Computed values

Task: estimate the Boltzmann equation in r²SCAN+rVV10 result for Mg3HgPo4 (I-42m) (temperature: 300).
Answer: average lattice thermal conductivity at 300 K from the Boltzmann transport equation with r2SCAN 0.72 W/m-K, 300 K lattice thermal conductivity (LTC) in the lowest-κ direction from r2SCAN Boltzmann transport calculations 0.65 W/m-K, lattice thermal conductivity anisotropy ratio κ_max/κ_min at 300 K (BTE, r2SCAN) 1.16, average frequency-normalised phonon broadening at 300 K from r2SCAN including dispersion interactions 5.0 % and ratio of coherence conductivity κc to total lattice thermal conductivity κL at 300 K (BTE with the r2SCAN functional) 11.17 %

Task: estimate the Boltzmann equation in r²SCAN+D4 result for I2 Zr1 (P6₃/mmc) (temperature: 300).
Answer: average lattice thermal conductivity at 300 K from the Boltzmann transport equation with r2SCAN 9.59 W/m-K, 300 K lattice thermal conductivity (LTC) in the lowest-κ direction from r2SCAN Boltzmann transport calculations 0.93 W/m-K, lattice thermal conductivity anisotropy ratio κ_max/κ_min at 300 K (BTE, r2SCAN) 15.00, average frequency-normalised phonon linewidth at 300 K (Boltzmann transport, r2SCAN) 0.69 % and ratio of coherence conductivity κc to total lattice thermal conductivity κL at 300 K (BTE with the r2SCAN functional) 0.23 %

Q: What does Boltzmann equation in r²SCAN give for Ba1 Cu2 O4 (I4₁/a) (temperature: 300)?
A: The average lattice thermal conductivity at 300 K from the Boltzmann transport equation with r2SCAN is 7.54 W/m-K, the 300 K lattice thermal conductivity (LTC) in the lowest-κ direction from r2SCAN Boltzmann transport calculations is 6.78 W/m-K, the lattice thermal conductivity anisotropy ratio κ_max/κ_min at 300 K (BTE, r2SCAN) is 1.17, the average frequency-normalised phonon linewidth at 300 K (Boltzmann transport, r2SCAN) is 1.71 % and the ratio of coherence conductivity κc to total lattice thermal conductivity κL at 300 K (BTE with the r2SCAN functional) is 4.19 %.

Q: What does Boltzmann equation in r²SCAN+rVV10 give for Cu5 Sc3 Se7 (P3) (temperature: 300)?
A: The average lattice thermal conductivity at 300 K from the Boltzmann transport equation with r2SCAN is 1.04 W/m-K, the 300 K lattice thermal conductivity (LTC) in the lowest-κ direction from r2SCAN Boltzmann transport calculations is 0.94 W/m-K, the lattice thermal conductivity anisotropy ratio κ_max/κ_min at 300 K (BTE, r2SCAN) is 1.16 and the average frequency-normalised phonon linewidth at 300 K (Boltzmann transport, r2SCAN) is 6.77 %.

Q: What does Boltzmann equation in r²SCAN give for As3 B3 Se1 Zn1 (R3m) (temperature: 300)?
A: The average lattice thermal conductivity at 300 K from the Boltzmann transport equation with r2SCAN is 21.52 W/m-K, the lattice thermal conductivity along the least conductive direction at 300 K (r2SCAN) is 18.4 W/m-K, the lattice thermal conductivity anisotropy ratio κ_max/κ_min at 300 K (BTE, r2SCAN) is 1.52, the average frequency-normalised phonon linewidth at 300 K (Boltzmann transport, r2SCAN) is 0.70 % and the ratio of coherence conductivity κc to total lattice thermal conductivity κL at 300 K (BTE with the r2SCAN functional) is 0.65 %.

Task: estimate the Boltzmann equation in r²SCAN result for Hf3 O8 Sn1 (P1) (temperature: 300).
Answer: average lattice thermal conductivity at 300 K from the Boltzmann transport equation with r2SCAN 6.89 W/m-K, 300 K lattice thermal conductivity (LTC) in the lowest-κ direction from r2SCAN Boltzmann transport calculations 5.86 W/m-K, lattice thermal conductivity anisotropy ratio κ_max/κ_min at 300 K (BTE, r2SCAN) 1.31, mean phonon Γ/ω (r2SCAN, 300 K) 1.7 % and ratio of coherence conductivity κc to total lattice thermal conductivity κL at 300 K (BTE with the r2SCAN functional) 4.71 %

Q: What does Boltzmann equation in r²SCAN give for RaNd2BeO5 (I4/mcm) (temperature: 300)?
A: The average lattice thermal conductivity at 300 K from the Boltzmann transport equation with r2SCAN is 5.12 W/m-K, the lattice thermal conductivity along the least conductive direction at 300 K (r2SCAN) is 4.90 W/m-K, the lattice thermal conductivity anisotropy ratio κ_max/κ_min at 300 K (BTE, r2SCAN) is 1.12, the average frequency-normalised phonon linewidth at 300 K (Boltzmann transport, r2SCAN) is 2.28 % and the ratio of coherence conductivity κc to total lattice thermal conductivity κL at 300 K (BTE with the r2SCAN functional) is 8.19 %.

Q: What does Boltzmann equation in r²SCAN+rVV10 give for 1T-SnSe2 (P-3m1) (temperature: 300)?
A: The average lattice thermal conductivity at 300 K from the Boltzmann transport equation with r2SCAN is 6.98 W/m-K, the 300 K lattice thermal conductivity (LTC) in the lowest-κ direction from r2SCAN Boltzmann transport calculations is 1.52 W/m-K, the lattice thermal conductivity anisotropy ratio κ_max/κ_min at 300 K (BTE, r2SCAN) is 6.40, the average frequency-normalised phonon linewidth at 300 K (Boltzmann transport, r2SCAN) is 1.54 % and the ratio of coherence conductivity κc to total lattice thermal conductivity κL at 300 K (BTE with the r2SCAN functional) is 1.07 %.
Experimentally, it has a thermal conductivity of 6.9 W/(m K) (single crystal, in the basal plane, 300 K, laser flash).

Task: estimate the Boltzmann equation in r²SCAN+rVV10 result for As1 Cd1 (Pbca) (temperature: 300).
Answer: average lattice thermal conductivity at 300 K from the Boltzmann transport equation with r2SCAN 1.53 W/m-K, 300 K lattice thermal conductivity (LTC) in the lowest-κ direction from r2SCAN Boltzmann transport calculations 1.31 W/m-K, lattice thermal conductivity anisotropy ratio κ_max/κ_min at 300 K (BTE, r2SCAN) 1.35, average frequency-normalised phonon linewidth at 300 K (Boltzmann transport, r2SCAN) 3.26 % and ratio of coherence conductivity κc to total lattice thermal conductivity κL at 300 K (BTE with the r2SCAN functional) 8.58 %